Simulation summary

According to r²SCAN, VW₂Pt₈ [No. 12] has a magnetic moment of 0.00 μB/atom.

According to r²SCAN + spin-orbit coupling, HoAgPb [No. 186] (remark: The undoped crystal's own electrons and holes change the coefficient by 10 μV/K or more up to 10²⁰ per cm³ at 300 K, up to 10²¹ at 600 K and up to 10²¹ at 900 K, and the second set's often at heavier doping and lower temperature too. Those values, of which some even have their sign reversed, hang on the overlap, and on giving electrons and holes the same relaxation time. r2SCAN can close a real gap) has a Seebeck coefficient S_a of the undoped material at 300 K of -14 μV K⁻¹, a Seebeck coefficient S_a of the undoped material at 600 K of -26 μV K⁻¹, a Seebeck coefficient S_a of the undoped material at 900 K of -32 μV K⁻¹, a thermopower S (undoped, c direction, 300 K) of -20 μV K⁻¹, a thermopower S (undoped, c direction, 600 K) of -34 μV K⁻¹ and a thermopower S (undoped, c direction, 900 K) of -39 μV K⁻¹.

At the PET-OMat-S (machine-learned potential) level, Ti₂CoAg [No. 139] shows a bulk modulus of 116 GPa.

According to r²SCAN with HSE06 band edges, potassium on the barium site in beta-barium fluorozirconate (at the allowed chemical potentials that minimize its formation energy) (remark: further charges may be stable) has a defect formation energy E^f for a mid-gap Fermi level of -1.17 eV.

At the DD-r²SCANH level, C₂H₆N₁₀O₂ [No. 2] (at 3 GPa) shows a computed bandgap of 5.83 eV.

According to MACE-MPA-0 (machine-learned potential), bcc elemental potassium ((001) biaxial strain, ε = -2%) has a volume of 74.5 Å³/atom. Experimentally, unstrained K (Im-3m) has a volume of 75.62 Å³/atom (diffraction).

At the r²SCAN level, La₅In [No. 65] shows an ε_1 at 633 nm of -17 and an ε″(633 nm) of 22.

According to r²SCAN, Sc4Pd3Pt2 [C2/m] has a computed band gap including spin-orbit coupling of 0.00 eV.

At the r²SCAN level, Sr2CuGeSi2 [Fmmm] shows a rigidity modulus of 51.4 GPa, a tensile modulus of 122 GPa, a Poisson ratio of 0.18, a crystal density of 4.42 g cm⁻³, a bulk modulus B of 62.0 GPa and a universal anisotropy index A^U of 0.40.

According to r²SCAN+rVV10, amorphous Ti67Nb25Si8 oxide (remark: a learned potential made the glass) has a minimum thermal conductivity at 300 K (Cahill-Pohl model) of 1.1 W/mK, a Cahill–Pohl κ_min(T → ∞) of 1.2 W/mK, a longitudinal sound velocity of 5.72 km/s and a transverse sound velocity v_t of 3.11 km/s.

According to HSE06, TiTa₃ [No. 12] has a DOS near E_F (about ±0.4 eV) of 1.238 states/eV per atom and a highest zone-center phonon frequency of the computed cell of 230.2 cm⁻¹.

According to HSE06, AgAlTeS [Cc] has a computed min. direct gap of 2.43 eV, a computed band gap including spin-orbit coupling of 2.37 eV and a computed SOC-corrected minimum direct gap of 2.37 eV.

According to r²SCAN, a (100) slab of CaTaO₂N (calcium tantalum oxynitride) [No. 26] (outermost layer CaO, subsurface N, from the bulk band edges) has a CBM depth below vacuum of 1.02 eV.

According to r²SCAN, BaNi5Ge3 [Cmcm] has a barium 5d density of states at the Fermi energy per eV per barium atom of 0.34, a nickel 3d density of states at the Fermi energy per eV per nickel atom of 0.55, a germanium 4s density of states at the Fermi energy per eV per germanium atom of 0.039 and a germanium 4p density of states at the Fermi energy per eV per germanium atom of 0.34.

According to BLYP, WNi [Pmma] has a volume of 13.9 Å³/atom.

At the r²SCAN level, BaIrO₃ (barium iridium trioxide) [No. 194] shows a daylight transmission at 10 nm thickness of 95 %, a width of the energy range where the principal components of Re ε differ in sign of 1.15 eV and a ⟨ε_2^inter⟩ (800–2500 nm) of 0.14.

At the r²SCAN, from the Fermi surface level, Hf₂Te₃ [No. 148] shows a directionally averaged Drude plasma energy of 2.65 eV.

At the r²SCAN level, SrTiGeO5 [P21/c] shows a wavenumber ν̃ of the most intense IR line of 266 cm⁻¹, a highest infrared intensity among the vibrational modes of 1108 km/mol, a total infrared absorption intensity of 10313 km/mol and a maximum polar LO phonon wavenumber of 873 cm⁻¹.

According to r²SCAN, Mo6PtGe [Pm-3] has a 400–700 nm absorption cross section per volume of a sphere in water in the small-particle limit of 8.2 μm²/μm³ and a 700–1350 nm absorption cross section per volume of a sphere in water in the small-particle limit of 2.8 μm²/μm³.

At the LDA level, wurtzite BP [P63mc] (+1.5% biaxial strain in the (10-10) plane, other dimensions held) shows a computed E_g (direct) of 2.633 eV. In experiments on BP (F-43m), the smallest direct gap is 4.25 eV (film, photo- and electroreflectance).

According to r²SCAN+rVV10, Sb2OTe2 [C2/m] has a C46 of -6.3 GPa.

At the r²SCAN+rVV10 level, CsSCN [Pnma] shows a phonon cut-off frequency ν_max of 2112 cm⁻¹, a zone-center wavenumber ν_LO of the highest longitudinal mode of 2112 cm⁻¹, a phonon band centre of 383 cm⁻¹, a Debye temperature θ_D from the average phonon frequency of 734 K, a max. phononic bandgap width of 1283 cm⁻¹ and a ZPE of 71.2 meV per atom. In experiments on it, the Debye temperature is 132 K (from elastic constants, from room-temperature ultrasonic elastic constants).

According to r²SCAN, LuRhIn [No. 62] has a bulk modulus of 113 GPa.

According to r²SCAN+rVV10, PbIBr (lead bromoiodide) [No. 156] has an electron density-of-states effective mass of 0.47 m_0, an effective DOS N_c (T = 300 K) of 8.2e+18 per cm³, a CB1–CB2 separation of 1.15 eV, a hole effective mass m_p* of 1.2 m_0, a hole density-of-states effective mass of 2.0 m_0 and a valence band effective density of states N_v at 300 K of 7.2e+19 per cm³.

According to r²SCAN, RbPuRuO₆ [No. 74] has a minimum Ru–O interatomic distance of 1.87 angstrom, a minimum Pu–O interatomic distance of 2.03 angstrom and a minimum Rb–O interatomic distance of 3.25 angstrom.

At the r²SCAN+U+rVV10 level, CrF₅ (chromium(V) fluoride) [No. 15] shows an onset of opposite-spin states below the top of the valence band of 1.20 eV and an onset of opposite-spin states above the bottom of the conduction band of 0.87 eV.

At the r²SCAN level, La₁₂Ni₆Ge [No. 204] shows an intensity reflection coefficient at 450 nm of 52 %, an intensity reflection coefficient at 550 nm of 55 %, an intensity reflection coefficient at 633 nm of 57 % and an intensity reflection coefficient at 650 nm of 58 %.

At the r²SCAN level, Hf₂MoPd [No. 123] (remark: metallic, and in good metals electrons carry most of the heat) shows a κ_e (Wiedemann–Franz, 300 K) of 43 W/mK, a K/μ of 2.69, a longitudinal sound velocity v_L of 4.37 km/s, a transverse sound velocity of 2.18 km/s, an average sound velocity of 2.44 km/s, a T_Debye of 277 K and a κ_min of 0.70 W/mK.

At the r²SCAN+rVV10 level, Rb2MgBrCl3 [Immm] shows a splitting of the top two valence bands of 0.02 eV.

According to r²SCAN with HSE06 band edges, the GaN(0001̄)–WB₂ interface (remark: this method failed its lab check) has a barrier height Φ_Bn of -0.04 eV and a barrier height Φ_Bp of 3.19 eV.

At the r²SCAN level, the 193Ir Mössbauer spectrum of IrAl₃ [No. 63] shows an isomeric shift of iridium referred to Ir metal of -0.06 mm/s.

At the r²SCAN level, a (110) slab of FeF₂ (iron difluoride) [No. 12] (film thickness 6.5 Å) (remark: not the ground state) shows a largest on-site spin moment of 3.725 Bohr magnetons.